Simulation summary

LiFeBr₂I₂ (C2), +1.5% isotropic strain within the (001) plane by HSE06 → reciprocal of the direction-averaged inverse hole effective mass 3.504 m0, max. atomic spin moment m_s 3.963 μ_B, strain energy per atom 0.499 meV atom⁻¹, direction-averaged in-plane stress σ_ip (positive for tension) 0.135 GPa
Mo₃Mn (Fm3̄m), (331) surface plane by r²SCAN → WF 4.29 eV
Al₄GeSb₂Te (I4̄2m) by MACE-MPA-0 (machine-learned potential) → C44 30.67 GPa, highest zone-center phonon frequency of the computed cell 311.3 cm^-1, Poisson's ratio ν_H in the Hill approximation 0.302, isotropic aggregate V_P 4.584 km s⁻¹, isotropic aggregate V_S 2.440 km s⁻¹, Debye characteristic temperature from elastic data 265.5 K
Al₃C₂N (R3̄m) by r²SCAN → ΔE_f -0.32 eV atom⁻¹
Hf3Co4Ge2Si2 (Immm) by r²SCAN → elastic tensor component C44 113 GPa, elastic tensor component C55 113 GPa, elastic tensor component C66 139 GPa
Hf6Sn2Ge (P-62m) by GGA-PBEsol → cell volume per atom 20.7 Å³/atom
Ni₃PdN (Cmmm) by r²SCAN → ΔE_f 0.03 eV atom⁻¹
Ta2Ti3Ir (R-3m) by SCAN+rVV10 → cell volume per atom 16.3 Å³/atom
RbSrCO₃F (P6̄m2), at the lattice parameters of KSrCO₃F by r²SCAN → conduction-band effective mass 0.57 m0
La₂AgSb₄ (P4̄m2) by r²SCAN+rVV10 → ρ × λ (worst axis) 93.2 ×10⁻¹⁶ Ω m²
palladium diselenide (P2₁/c), -2% isotropic strain within the (001) plane by r²SCAN+rVV10 → calculated smallest direct gap 0.785 eV
Ti₃Mo₂Au (P4/mmm) by r²SCAN → ΔE_f -0.26 eV atom⁻¹
Sn₄H₈N₂S₂ (C2/c) by TASK → calculated smallest direct gap 2.775 eV
CuAl₅S₈ thiospinel by r²SCAN → frequency of the highest polar LO mode 486 cm^-1
GdO₂ (C2/m) by r²SCAN → ΔE_f -3.12 eV atom⁻¹
La₂MoO₆ (I4̄2m) by rMS-RPBEl → cell volume per atom 16.9 Å³/atom [measured: volume 14.85 Å³/atom (diffraction)]